First-principles data

Calculations on a Bi_{S} center in Pb7S2Se5 (C2/m) (1/6 substitution) with rev-vdW-DF2 yield an energy of substitution of 2.56 eV. Calculations on HgThCl6 (R-3) with r2SCAN+rVV10 yield a cell volume per atom of 28.0 Å³ per atom. Calculations on a two-dimensional structure of titanium dibromide (TiBr2) (C2/m) (2 layers thick) with rVV10 yield a cleavage energy E_cl of 0.33 J m⁻². Calculations on Ge3N2 (R-3m) with r²SCAN yield a lowest zone-centre optic mode frequency (negative when imaginary) of -156.0 cm⁻¹. Calculations on Ba2Pd3Sn5 (Ibam) with r²SCAN yield an electric field gradient (EFG) V_zz at barium nuclei of 2.91 ×10²¹ V/m², a η_Q(Ba) of 0.41, a Ba quadrupolar coupling constant C_Q (absolute value) of 16.6 MHz and a frequency of the uppermost Ba NQR line of 8.54 MHz. Calculations on ordered LaPt2Sn1.5Ge0.5 (P-4m2) with r²SCAN yield an E_form of -0.96 eV per atom. Calculations on a F_{O} center in rhombohedral barium titanate (R3m) with HSE06 (remark: further charges may be stable) yield a zero-phonon energy for hole capture at a centre of charge 0 of 3.47 eV, a structural relaxation energy after a defect of charge 0 captures a hole of 1.12 eV, an average vibrational quantum for hole capture by a center of charge 0 of 76 meV, a lower bound to the Huang-Rhys S factor for hole capture at a centre in charge state 0 of 14.7, a classical barrier for nonradiative hole capture in charge state 0 of 1.23 eV and a free-to-bound emission peak (radiative hole capture, initial q = 0) of 2.35 eV. Calculations on ordered MgS0.25Se0.75 (Pm-3m) (uniaxial strain ε = -0.5% along [001]) with vdW-DF2 yield a theoretical bandgap of 1.78 eV. Calculations on BiI2F (P-3m1) with r2SCAN+rVV10 yield a bulk modulus K of 45 GPa. With r2SCAN+D3(BJ), we obtain for Ca3NF3 (Pm-3m) a direction-averaged hole mass m_h (harmonic mean) of 0.675 m_0. Calculations on Cu6SnGe (Pmm2) with r²SCAN yield a modulus of elasticity in shear of 47 GPa and a Young's modulus (Y) of 125 GPa. Calculations on a v_{Ge} center in monoclinic copper germanium sulfide (Cc) with r2SCAN with HSE06 band edges yield an ε(-2/-3) − E_v of 0.97 eV and an E_c − ε(-2/-3) of 0.23 eV. Calculations on LuMoO4 (C2/c) with r2SCAN+U yield a one-dimensional r.m.s. amplitude of vibration of lutetium atoms at 298 K of 0.063 Å, a one-dimensional r.m.s. amplitude of vibration of molybdenum atoms at 298 K of 0.058 Å and a one-dimensional r.m.s. amplitude of vibration of oxygen atoms at 298 K of 0.076 Å. Calculations on TlLa2ScO6 (P21/c) with r²SCAN yield an average atomic basin volume of thallium from Bader analysis of 15.0 Å^3, an average atomic basin volume of lanthanum from Bader analysis of 18.4 Å^3, an average atomic basin volume of scandium from Bader analysis of 8.2 Å^3 and an average atomic basin volume of oxygen from Bader analysis of 13.7 Å^3. Calculations on the (10-10) facet of HfPdNiAl (P-3m1) (10.8 Å thin film) with r²SCAN yield an average nearest-neighbor distance of 2.487 Å, a film thickness (nucleus to nucleus) of 9.634 Å and a closest atom–atom distance of 2.383 Å. With r2SCAN+rVV10, we obtain for C7H4Ag2O6S (C2/c) a m_e* at 7° from a of 2.6 m_0, a m_e*[010] of 3.2 m_0 and an electron effective mass at 7° from c* of 14 m_0. With r²SCAN, we obtain for Sr2PtSnO6 (P21/c) an electric field gradient (EFG) V_zz at strontium nuclei of -5.06 ×10²¹ V/m², a η_Q(Sr) of 0.59, a Sr quadrupolar coupling constant C_Q (absolute value) of 37.3 MHz, a frequency of the uppermost Sr NQR line of 6.03 MHz, an electric field gradient (EFG) V_zz at tin nuclei of -0.64 ×10²¹ V/m² and a η_Q(Sn) of 0.92. Calculations on Ag2AtF·H2O (P21) with HSE06 yield a theoretical minimum direct band gap of 1.49 eV, a theoretical band-gap energy (incl. SOC) of 1.00 eV and a theoretical direct gap E_g,dir with spin-orbit coupling included of 1.00 eV. With r²SCAN, we obtain for zinc sulfide (ZnS) (P3m1) a static k value of 8.5. Experimentally, ZnS (F-43m) has a static permittivity of 8.9 (300 K, oscillator fit to infrared reflectivity). Calculations on Mg3Sc4S8 (C2/m) with r²SCAN yield a Sc 3d PDOS at E_F (states/eV/Sc atom) of 0.90 and a S 3p PDOS at E_F (states/eV/S atom) of 0.039. With r2SCAN+rVV10, we obtain for CsNaSe (P4/nmm) (T/K = 300) a frequency ω at which the normalized cumulative κ_L of 100 nm grains reaches 50% of 39 cm⁻¹ and a frequency ω at which the normalized cumulative κ_L of 100 nm grains reaches 90% of 162 cm⁻¹. Calculations on Na5HF4 (C2/m) (under biaxial strain of -0.5% in the (010) plane) with GGA-PBEsol yield a theoretical lowest direct band-gap energy E_dir of 5.196 eV. With r²SCAN, we obtain for TiNb12In3 (Pmmm) a density of states at the Fermi energy of 1.22 per eV per atom. Calculations on AgMgF3 (R-3c) with r²SCAN (remark: has imaginary modes) yield a maximum imaginary frequency in the phonon spectrum (given as negative) of -28 cm⁻¹, a maximum phonon wavenumber of 567 cm⁻¹ and a highest Γ-point LO phonon wavenumber of 567 cm⁻¹. With r²SCAN, we obtain for InGeSbO6 (P42nm) an occupation n_4p per Ge atom of 0.9, a VBM-referenced center of mass of the occupied Ge 4p partial DOS of -4.89 eV, an occupation n_5s per Sb atom of 0.7, a VBM-referenced center of mass of the occupied Sb 5s partial DOS of -8.55 eV, an occupation n_5p per Sb atom of 1.1 and a VBM-referenced center of mass of the occupied Sb 5p partial DOS of -4.97 eV. Calculations on Ba3ScSn2O9 (P-3m1) with r²SCAN yield an E_form of -2.68 eV per atom. Calculations on Ti9V15O56 (R3) with r2SCAN+U yield a crystal density of 2.74 g/cm3 and a decomposition energy (negative if stable) of 26 meV per atom. With r²SCAN, we obtain for MnGe4Se5 (I4) a ΔE to next VB (same spin) of 0.10 eV. Calculations on KNa2Hg4 (I4/mmm) with r²SCAN yield a reflectance (λ = 450 nm) of 36 %, a reflectance (λ = 550 nm) of 15 %, a reflectance (λ = 633 nm) of 54 % and a reflectance (λ = 650 nm) of 57 %. With r²SCAN, we obtain for Mg3Pt2Al (Fd-3m) an abs. cross section per particle volume (small sphere in water, 400–700 nm) of 18 μm²/μm³ and an abs. cross section per particle volume (small sphere in water, 700–1350 nm) of 6.0 μm²/μm³. With r²SCAN, we obtain for Hf2InGa (P4/mmm) a modulus of elasticity in shear of 58.8 GPa, a Young's modulus (Y) of 150 GPa, a transverse contraction ratio of 0.28, a crystal density of 11.4 g/cm3, a bulk modulus B of 113 GPa and a universal anisotropy index A^U of 0.73. With r2SCAN+rVV10 with HSE06 band edges, we obtain for a v_{Cd} center in ordered CdSe0.25S0.75 (R3m) (Wyck. 3a, frac. coords. 0 0 0, most defect-favoring growth limit) (remark: further charges may be stable) a formation energy (E_F = E_g/2) of 1.45 eV.